When ScAuZnAl (#216) is calculated with DFT-r2SCAN, the average DOS within approximately ±0.2 eV of the Fermi level is 0.272 states/eV per atom and the Fermi velocity averaged over the Fermi surface is 8.802 10⁵ m/s.

When Sr₃Au₄Ga₂ (#12) is calculated with DFT-r2SCAN, the per-atom electron population of the occupied Au(5d) states is 9.7, the EF-referenced center of mass of the occupied Au 5d partial DOS is -4.70 eV, the per-atom electron population of the occupied Ga(4s) states is 1.6, the EF-referenced center of mass of the occupied Ga 4s partial DOS is -6.11 eV, the per-atom electron population of the occupied Ga(4p) states is 2.7 and the EF-referenced center of mass of the occupied Ga 4p partial DOS is -2.50 eV.

We ran vdW-DF3-opt2 on PdAg₂F₅ (#12) and found that its average DOS within approximately ±0.2 eV of the Fermi level is 0.173 states/eV per atom.

We ran DFT-PBEsol on Ag₅BrI₄ (#139) (ε_biax = -1% in the (110) plane) and found that its mean high-frequency relative permittivity is 7.969 and its directionally averaged long-wavelength refractive index is 2.823.

We ran DFT-r2SCAN on LaHfPd₂ (#166) and found that its absolute value of eQV_zz/h at the hafnium nucleus is 3494 MHz, its Hf NQR frequency ν_NQR (highest line) is 749 MHz, its zz component of the Pd electric-field-gradient tensor in its principal axis system is 3.29 ×10²¹ V/m², its ηQ(Pd) is 0.00, its absolute value of eQV_zz/h at the palladium nucleus is 52.5 MHz and its Pd NQR frequency ν_NQR (highest line) is 15.8 MHz.

We ran DFT-r2SCAN on InNiBi (#216) and found that its V/N is 21.7 Å3/atom.

We ran DFT-r2SCAN on Ruddlesden–Popper Li₂SrNb₂O₇ (#63) and found that its nearest-neighbour bond length d(Nb–O) is 1.86 Å, its nearest-neighbour bond length d(Li–O) is 2.01 Å and its nearest-neighbour bond length d(Sr–O) is 2.52 Å.

We ran rVV10 on Pd2SeS3 (P21) (-0.8% biaxial strain in the (001) plane) and found that its V/N is 20.5 Å3/atom.

We ran DFT-r2SCAN on a neutral S vacancy in TlTaS3 (Pnma) (S-rich) and found that its formation enthalpy is 1.35 eV.

We ran DFT-r2SCAN on C15 TaV₂ (100) (outermost layer a half layer of V, subsurface Ta) and found that its direction-averaged surface stress (tensile positive) is 2.9 N/m.

We ran DFT-PBEsol on AgScGeO₄ (#82) (remark: without LO-TO splitting) and found that its top zone-centre optical mode is 794 cm^-1.

When GdPtSn (#62) is calculated with DFT-r2SCAN, the nearest-neighbour bond length d(Pt–Sn) is 2.69 Å and the nearest-neighbour bond length d(Gd–Pt) is 3.04 Å.

When brookite TiO₂ is calculated with DFT-PBEsol, the V/N is 10.7 Å3/atom. Experiment gives TiO2 (Pbca) a volume of 10.72 Å³/atom (diffraction).

We ran DFT-r2SCAN on Ag2Se (Pnma) and found that its formation energy relative to the convex hull is 9 meV atom⁻¹, its cohesion energy is 2.88 eV/atom and its density ρ is 8.00 g/cc. Measurements on Ag2Se (P212121) find a cohesive energy of 2.91 eV per atom (heats of formation) and a density of 8 g/cm³.

We ran DFT-r2SCAN on Cl interstitial migration in tetragonal SrTiO₃ (#140) (q=+1) and found that its energy barrier for three-dimensional migration is 1.47 eV.

We ran DFT-r2SCAN on HfCoIrAl (#216) and found that its total magnetic moment per atom is 0.00 Bohr magnetons per atom.

We ran r²SCAN+rVV10 on BaAl2Se4 (Cccm) and found that its square root of the a-axis mean-square displacement of Ba at 298 K is 0.142 Å, its root mean square displacement (RMSD) of Ba along the crystallographic b axis at 298 K is 0.107 Å, its r.m.s. amplitude of thermal vibration of Ba along the c-axis at T = 298 K is 0.108 Å, its square root of the a-axis mean-square displacement of Al at 298 K is 0.089 Å, its root mean square displacement (RMSD) of Al along the crystallographic b axis at 298 K is 0.114 Å and its r.m.s. amplitude of thermal vibration of Al along the c-axis at T = 298 K is 0.116 Å.

When Y₃Sb₂Te₃ (#139) is calculated with r²SCAN+rVV10, the total magnetic moment per atom is 0.00 Bohr magnetons per atom.

We ran r²SCAN+U on GaZrMoO₆ (#102) and found that its zz component of the Ga electric-field-gradient tensor in its principal axis system is 3.03 ×10²¹ V/m², its ηQ(Ga) is 0.89, its absolute value of eQV_zz/h at the gallium nucleus is 12.5 MHz, its Ga NQR frequency ν_NQR (highest line) is 7.05 MHz, its zz component of the Zr electric-field-gradient tensor in its principal axis system is 8.75 ×10²¹ V/m² and its ηQ(Zr) is 0.57.

We ran r²SCAN with HSE06's shift on a-(Ti₀.₈₈Hf₀.₁₂)O₂ (remark: a learned potential made the glass) and found that its calculated optical band gap Eg from the Tauc plot is 4.056 eV and its refractive index (633 nm) is 2.395.

When Sb₂Te₃ (#167) (uniaxial [11̄00] strain of +2%) is calculated with DFT-PBEsol, the strain energy Es is -1.271 meV atom⁻¹ and the uniaxial stress σ (positive in tension) is 0.164 GPa.

We ran DFT-r2SCAN on HfNb₂Mo₈ (#12) and found that its unscreened Drude plasma energy is 6.31 eV, its lowest principal unscreened plasma frequency is 5.55 eV, its lowest-energy plasmon is 11.01 eV, its plasmonic FOM (−Re ε/Im ε) at 633 nm is 0.07, its solar energy absorption of an opaque layer is 33 % and its T_vis of a 10 nm film is 15 %.

When BaZr₂F₁₀ (#15) is calculated with DFT-r2SCAN, the highest LO frequency of the IR-active modes is 638 cm^-1.

We ran SG4 on Ga2S2Te (I41md) and found that its modulus of rigidity (Hill average) is 19.77 GPa, its Young's modulus E in the Hill approximation is 47.49 GPa, its C11 is 56.99 GPa, its C12 is 12.37 GPa, its C13 is 12.13 GPa and its C33 is 51.25 GPa.

We ran DFT-r2SCAN on KTa2Mo2Si8N16 (Amm2) and found that its density ρ is 4.85 g/cc, its energy relative to the most stable decomposition products is 28 meV atom⁻¹, its cohesion energy is 6.05 eV/atom and its density of states at the Fermi level is 0.14 per eV per atom.

We ran AMSET without the carriers' screening of phonons (r²SCAN's bands fitted to HSE06's, with spin-orbit coupling) on In₄SnS₈ (#160) and found that its AMSET hole drift mobility at T = 600 K is 1 cm²/Vs, its maximum p-type power factor at 600 K from AMSET is 7.6 μW/(cm K²), its AMSET thermopower at 600 K for 10¹⁹ cm⁻³ hole doping is 607 uV/K, its maximum p-type thermoelectric figure of merit at 600 K (assumed κL) is 0.39, its AMSET hole mobility along the second-best axis at 600 K is 1 cm²/Vs and its polar optical phonon scattering rate of holes in the pure crystal at 600 K is 372.1 per ps.

We ran r²SCAN+rVV10 on Hf₂NbTe₂ (#139) and found that its V/N is 24.0 Å3/atom.

When V(Al) in Ca₂Al₂Sn₂O₉ (#60) is calculated with r²SCAN with HSE06 band edges (remark: further charges may be stable), the zero-phonon line (ZPL) for hole capture at q = -2 is 2.57 eV, the E_rel (h⁺ capture at q = -2) is 0.75 eV, the ⟨ħω⟩ (h⁺ capture, initial q = -2) is 59 meV, the S (Huang–Rhys, lower bound) for h⁺ capture at q = -2 is 12.7, the classical barrier for nonradiative hole capture in charge state -2 is 1.11 eV and the emission maximum assuming radiative hole capture by a center of charge -2 is 1.82 eV.

When C₁₂H₁₁ClN₂O₈ (#15) is calculated with r²SCAN+rVV10, the electron m* at 2° relative to [101̄] is 2.0 m0, the electron m* at 13° relative to [101] is 4.4 m0 and the effective mass of electrons along the crystallographic b axis is 5.7 m0.

We ran r²SCAN+rVV10 on CdS (112̄0) (#186) and found that its CBM depth below vacuum (semi-local functional) is 4.80 eV and its surface semilocal ionization energy is 6.33 eV. Experimentally, CdS (phase not stated) has a surface ionisation energy of 7.26 eV (photothreshold). Experimentally, CdS (wurtzite, P63mc) has a surface electron affinity of 4.73 eV.

When Cs₂TlWF₆ (#225) is calculated with r²SCAN+U, the formation energy relative to the convex hull is 29 meV atom⁻¹ and the density ρ is 6.07 g/cc.

We ran DFT-PBEsol on Na₂ZnGeS₃Te (#8) (lattice fixed to that of Ag₂ZnGeS₃Te) (remark: without LO-TO splitting) and found that its top zone-centre optical mode is 399 cm^-1.